Experimental results

La (cubic, Fm-3m, 4 atoms per cell) was studied experimentally, and its volume of the conventional unit cell equals 149 Å³.

As measured, YGe2Rh2 (I4/mmm, 10 atoms per cell, diffraction) is found to have a volume of the conventional unit cell of 172 Å³.

As measured, YCoO3 (Pnma, 20 atoms per cell, 300 K, neutron powder diffraction) is found to have a volume of the conventional unit cell of 205 Å³.

As measured, Ba4Ga4SnSe12 (tetragonal, P-421c, Z = 2) is found to have a volume of the conventional unit cell of 1200 Å³.

As measured, LaCuSO (P4/nmm, 8 atoms per cell, polycrystal, X-ray diffraction) is found to have a volume of the conventional unit cell of 136 Å³.

RbLuS2 (R-3m, hexagonal axes, Z = 3, diffraction) was studied experimentally, and its volume of the conventional unit cell equals 312 Å³.

CsCO2N4 (P-1, Z = 2, 153 K, diffraction) was studied experimentally, and its volume of the conventional unit cell equals 240 Å³.

HoCoSi (Pnma, Z = 4, polycrystal, 295 K, powder XRD) was studied experimentally, and its volume of the conventional unit cell equals 200 Å³.

AlSb (zincblende, F-43m, Z = 4, 298 K) was studied experimentally, and its volume of the conventional unit cell equals 232 Å³.

As measured, ZnCo2O4 (Fd-3m, Z = 8, powder X-ray diffraction) is found to have a volume of the conventional unit cell of 529 Å³.

Ho2Ni3B6 (Cmmm, Z = 2, single crystal, 300 K, single-crystal X-ray diffraction) was studied experimentally, and its volume of the conventional unit cell equals 232 Å³.

As measured, Nd2MgGe2 (P4/mbm, Z = 2, X-ray diffraction) is found to have a volume of the conventional unit cell of 239 Å³.